First-principles data

With HSE, we obtain for CaZn3Sn4O12 (Im-3) a calculated band gap E$_{g}$ of 3.14 eV.
With HSE, we obtain for C$_{30}$H$_{22}$Cl$_{2}$CuN$_{2}$O$_{12}$ (No. 2) a calculated band gap E$_{g}$ of 3.53 eV.
Calculations on GaAl3N4 (P-4m2) (+2% biaxial strain in the (100) plane) with PBEsol+D3(BJ) yield a calculated band gap E$_{g}$ of 2.97 eV. In experiments on Al0.75Ga0.25N (alloy, wurtzite, P63mc), the band gap is 5.25 eV (film, 300 K, deep-UV photoluminescence).
With HSE, we obtain for Na₂HoMoO₄(PO₄) (Ibca) (remark: 4f levels left out) a calculated band gap E$_{g}$ of 5.75 eV.